{"formula": "cubic MnCo2Sn", "sg": "Fm-3m", "case": "+3.38% shear strain between [110] and [001]", "xc": "r2SCAN+rVV10", "magnetic moment [Bohr magnetons per atom]": 1.30, "experiment": "unstrained MnCo2Sn (Fm-3m): saturation moment per atom = 1.27 μB (saturation magnetisation)"}
{"formula": "YbMn2Ge2", "sg": "I4/mmm", "xc": "r2SCAN meta-GGA", "magnetic moment [Bohr magnetons per atom]": 0.00}